According to r2SCAN, Ca2NCl (space group R-3m) (at 600 K) has a lattice thermal conductivity (κl) along [100] of 4.2 W/mK, a lattice thermal conductivity along the b axis of 4.2 W/mK and a lattice part of the thermal conductivity along c of 1.9 W/mK.
According to r2SCANh, Cs3AuO (space group P6_3/mmc) has a net spin moment of 0.00 Bohr magnetons per atom.
According to r2SCAN with HSE06 band edges, an Al substitutional on Ge (Al(Ge)) in Cu2CdGeSe2S2 (space group C2) (in the growth that favours it most) has a defect formation energy E^f for a mid-gap Fermi level of 0.59 eV.
According to r2SCAN, ScZr2Pd (space group I4/mmm) has a N(EF) of 1.03 per eV per atom.
According to r2SCAN, antiperovskite Ca3BiN (space group Pm-3m) has a lattice contribution to the thermal conductivity at 300 K, maximized over direction (Boltzmann equation, r2SCAN functional) of 5.12 W/mK.
At the PBEsol level, Cd2Sn2As3Sb (space group C2) shows a calculated energy gap between occupied and unoccupied states of 0.000 eV.
According to LAK, InGa2Sb3 (space group Cmc2_1) has a calculated band gap of 0.37 eV.
According to r2SCAN, YZr2Co3 (space group P4/mmm) has an average Bader charge of Y of 1.44 e, an average Bader charge of Zr of 1.36 e and an average Bader charge of Co of -1.39 e.
At the r2SCAN level, HfSi2O6 (space group C222) shows a unit cell dimension a of 5.164 angstrom, a cell parameter along the b axis of 9.816 angstrom, a cell length c of 5.967 angstrom, a volumetric mass density of 3.630 g/cc, a mean NN distance of 1.649 angstrom and a minimum first-shell distance around O of 1.612 angstrom.
At the r2SCAN level, Zr2Pt (space group Pnma) shows a L* value of 76, an a* of 1, a colour coordinate b* of 3 and a CIELAB chroma C* of 3.
At the r2SCAN level, Mg5AgAu6 (space group Immm) shows a shortest Mg–Au bond length of 2.78 angstrom and a shortest Ag–Au bond length of 2.88 angstrom.
At the BEEF-vdW level, Ga2AlP2N (space group Imm2) shows an E_f of -0.47 eV/atom.
At the r2SCAN+rVV10 level, C8H8Cl2N4Zn (space group Ccce) shows a number of electrons in occupied 3d states per Zn atom of 10, a DOS-weighted average of E − E_VBM over occupied Zn 3d states of -4.49 eV, a number of electrons in occupied 2p states per C atom of 2.8, a DOS-weighted average of E − E_VBM over occupied C 2p states of -5.65 eV, a number of electrons in occupied 2p states per N atom of 3.6 and a DOS-weighted average of E − E_VBM over occupied N 2p states of -5.00 eV.
According to r2SCAN+rVV10, glassy HfTiOx (Hf:Ti = 94:6) (remark: a learned potential made the glass; this method failed its lab check; its conductivities tend to be low) has a vibrational thermal conductivity at 600 K in the Allen–Feldman model of 0.998 W/mK.
At the PBE+D3 level, mullite-type Bi2Fe4O9 (remark: D3 may have made this false) shows a site-resolved spin magnetic moment of Fe of 3.52 μ_B and a site-resolved spin magnetic moment of O of 0.17 μ_B. In experiments on it, the ordered moment is 3.52 μB (single crystal, for Fe, 15 K, single-crystal neutron diffraction).
At the r2SCAN+rVV10 level, RbCaAs (space group P4/nmm) shows a zz component of the Rb electric-field-gradient tensor in its principal axis system of -1.71 ×10²¹ V/m², an EFG asymmetry (Rb) of 0.00, a magnitude of the Rb quadrupole coupling constant of 5.51 MHz, a Rb NQR frequency ν_NQR (highest line) of 2.76 MHz, a zz component of the Ca electric-field-gradient tensor in its principal axis system of 2.14 ×10²¹ V/m² and an EFG asymmetry (Ca) of 0.00.
At the r2SCAN+U level, CuCrTiO4 (space group P31m) shows an E_f of -2.36 eV/atom.
At the r2SCAN+rVV10 shifted to the HSE06 gap level, Rb2Pt(OH)6 (space group P-3) shows an ordinary refractive index at 589 nm of 1.75 and a refractive index along the c axis at 589 nm of 1.81.
According to r2SCAN, Ba6AuIn2 (space group P2_1/c) has a magnitude of the In spin magnetic moment with spin-orbit coupling of 0.25 μ_B and a spin contribution to the total magnetic moment with SOC of 1.18 μB per formula unit.
At the r2SCAN with HSE06 band edges level, Mg on Cu's site in Cu2GaAlSe4 (space group I-42m) shows an ε(1+/0) − Ev of 1.35 eV and an Ec − ε(1+/0) of 0.02 eV.
According to PBEsol, LaAsP (space group P2_1/c) has an E_f of -1.08 eV/atom.
At the r2SCAN level, Ta6VW5 (space group Immm) shows a plasma frequency of 5.14 eV, a vF,rms of 4.98 ×10⁵ m/s, a product of resistivity and mean free path of 10.1 ×10⁻¹⁶ Ω m², a lowest plasma frequency ωp of 4.98 eV, a plasma frequency along the direction where it is highest of 5.22 eV and a product of bulk resistivity and mean free path (ρ0λ) along the optimal axis of 9.82 ×10⁻¹⁶ Ω m².
At the r2SCAN + spin-orbit coupling level, valence-band holes in CuAlTeSe (space group Cc) shows a Seebeck coefficient (1e+18 cm⁻³ doping, 900 K) of 692 μV/K, a Seebeck coefficient (1e+19 cm⁻³ doping, 900 K) of 494 μV/K, a Seebeck coefficient (1e+20 cm⁻³ doping, 900 K) of 307 μV/K and a Seebeck coefficient (1e+21 cm⁻³ doping, 900 K) of 156 μV/K.
At the mBJ level, sphalerite ZnTe (+4.5% shear strain between [001] and [110]) shows a calculated band gap of 2.29 eV. Experiment gives unstrained ZnTe (sphalerite, F-43m) a band gap of 2.2 eV.
According to r2SCAN, ScCoNiGa (space group F-43m) has a modulus of elasticity in shear of 76.4 GPa, a Young's modulus E of 193 GPa, a Poisson ratio (ν) of 0.26, a volumetric mass density of 7.14 g/cc, a modulus of hydrostatic compression of 137 GPa and a universal anisotropic index of 0.30.
According to r2SCAN, cubic BaF2 (space group Fm-3m) has a bulk modulus of 61 GPa. In experiments on it, the bulk modulus is 57 GPa.
According to AM05, InGa2AlAs4 (space group Pmm2) (remark: doubtful: it includes the strain energy of another functional's geometry) has an E_f of -0.31 eV/atom.
At the r2SCAN level, the 119Sn Mössbauer parameters of Pr5Sn3 (space group P6_3/mcm) shows a Sn Mössbauer isomer shift with respect to CaSnO3 or SnO2 of 1.88 mm/s, a quadrupole splitting ΔEQ of Sn of -0.94 mm/s, a zz component of the Sn electric-field-gradient tensor in its principal axis system of 11.4 ×10²¹ V/m² and an EFG asymmetry (Sn) of 0.11.
At the HSE06 level, MgY3O (space group Pm-3m) shows a bulk modulus of 74 GPa.
At the r2SCAN+rVV10 level, Na3Ca2NbSe6 (space group C2/m) shows an average Bader charge of Na of 0.86 e, an average Bader charge of Ca of 1.47 e, an average Bader charge of Nb of 1.94 e and an average Bader charge of Se of -1.24 e.
At the r2SCAN level, LiIr (space group P-6m2) shows a density of states at the Fermi level with spin-orbit coupling of 0.61 per eV per atom and a binding energy per atom relative to free atoms (SOC included) of 4.25 eV/atom.
At the r2SCAN + spin-orbit coupling level, cotunnite-type CaH2 shows a spin-splitting energy ΔE (VB) of 0.00 meV, a linear spin-splitting coefficient for holes of 0.00 eV Å, a CB spin splitting of 0.00 meV and a spin-splitting parameter α of the conduction band of 0.00 eV Å.